Crystal  Space group  Case  Functional  Result  lab value
Zn2ScSbO6  R3  -  r2SCAN  isochoric heat capacity (50 K) 28 J/(mol K); isochoric heat capacity (100 K) 78 J/(mol K); isochoric heat capacity (200 K) 152 J/(mol K); isochoric heat capacity (298 K) 192 J/(mol K); isochoric heat capacity (600 K) 232 J/(mol K); isochoric heat capacity (1000 K) 243 J/(mol K)  -
Ni<sub>2</sub>Rh<sub>4</sub>Pt<sub>3</sub>  No. 12  -  r2SCAN  energy above hull 38 meV/atom; cohesive energy 5.38 eV/atom; states at Fermi level 1.15 per eV per atom; unenhanced Sommerfeld coefficient 24.39 mJ/(mol K²); density 14.95 g/cm³; formation energy with spin-orbit coupling -0.034 eV/atom  -
Ta<sub>6</sub>MnFe<sub>5</sub>  No. 71  -  r2SCAN  energy above hull 48 meV/atom; cohesive energy 6.24 eV/atom; states at Fermi level 0.67 per eV per atom; unenhanced Sommerfeld coefficient 19.0 mJ/(mol K²); density 13.74 g/cm³; formation energy with spin-orbit coupling -0.063 eV/atom  -
Ni<sub>6</sub>RhCu  No. 69  -  r2SCAN  energy above hull 29 meV/atom; cohesive energy 4.63 eV/atom; states at Fermi level 1.07 per eV per atom; unenhanced Sommerfeld coefficient 20.08 mJ/(mol K²); density 9.67 g/cm³  -
C15 ZrCr<sub>2</sub>  No. 227  -  r2SCAN  lowest optical phonon at the zone centre (negative if imaginary) 186.4 cm⁻¹; mean linear thermal expansion coefficient at 300 K 6.401 10⁻⁶/K; mean Grüneisen parameter at 300 K 1.415; heat capacity at constant pressure at 300 K 70.62 J/(mol K); entropy at 298.15 K 83.34 J/(mol K)  linear thermal expansion coefficient 10.3 10⁻⁶/K (298 to 1073 K, high-temperature X-ray diffraction); Zr0.3333Cr0.6667 (alloy, P63/mmc): standard entropy 28.46 J/(mol K) (298 K, relaxation calorimetry from 1.8 K)
Cr<sub>2</sub>MnCo<sub>5</sub>  No. 139  -  r2SCAN  energy above hull 171 meV/atom; cohesive energy 4.12 eV/atom; states at Fermi level 0.85 per eV per atom; unenhanced Sommerfeld coefficient 16.00 mJ/(mol K²); density 7.96 g/cm³  -
TiMo<sub>3</sub>  No. 71  -  PBEsol+DMFT  electronic heat capacity coefficient γ 7.132 mJ/(mol K²)  -
WPtNi<sub>2</sub>  No. 119  -  PBEsol+DMFT  electronic heat capacity coefficient γ 7.016 mJ/(mol K²)  -
DyNiB<sub>4</sub>  No. 139  -  r2SCAN  energy above hull 0.0 meV/atom; states at Fermi level 0.28 per eV per atom; unenhanced Sommerfeld coefficient 3.96 mJ/(mol K²); density 7.35 g/cm³  -
MgS  F-43m  -  r2SCAN+rVV10, quasi-harmonic to first order, at constant pressure, with the electrons' part, if any  heat capacity at constant pressure at 300 K by r2SCAN 43.8 J/(mol K)  MgS (niningerite, Fm-3m): heat capacity 45.564 J/(mol K) (298 K)
Y<sub>2</sub>Ge<sub>9</sub>  No. 59  -  r2SCAN  energy above hull 115 meV/atom; cohesive energy 4.18 eV/atom; states at Fermi level 0.28 per eV per atom; unenhanced Sommerfeld coefficient 7.4 mJ/(mol K²); density 6.05 g/cm³  -
Y<sub>3</sub>Ir<sub>7</sub>Ga<sub>2</sub>  No. 166  -  r2SCAN  energy above hull 0.0 meV/atom; cohesive energy 6.47 eV/atom; states at Fermi level 0.58 per eV per atom; unenhanced Sommerfeld coefficient 16.3 mJ/(mol K²); density 13.94 g/cm³; formation energy with spin-orbit coupling -0.814 eV/atom  -
NiSbAs  No. 198  -  r2SCAN+rVV10, harmonic  top of the phonon spectrum by r2SCAN 252 cm⁻¹; vibrational entropy at 298 K by r2SCAN 96.0 J/(mol K); most imaginary phonon (negative, or 0 if there is none) by r2SCAN 0 cm⁻¹; root-mean-square displacement of Sb along one axis at 0 K by r2SCAN 0.0346 Å; mean frequency of Sb's vibrations by r2SCAN 135 cm⁻¹; mean force constant of Sb by r2SCAN 149 N/m  -
FeB-type TiB  -  biaxially strained by +2.4% in the (010) plane  PBEsol+DMFT  electronic heat capacity coefficient γ 2.810 mJ/(mol K²)  unstrained TiB (Pnma): Sommerfeld coefficient 2.96 mJ/(mol K²)
Cu<sub>2</sub>MnCl<sub>5</sub>  No. 8  -  r2SCAN+U+rVV10  energy above hull 104 meV/atom; states at Fermi level 0.03 per eV per atom; unenhanced Sommerfeld coefficient 0.64 mJ/(mol K²); density 3.26 g/cm³  -
Y3Ru2Au  P4/mmm  -  PBEsol+DMFT  electronic heat capacity coefficient γ 9.300 mJ/(mol K²)  -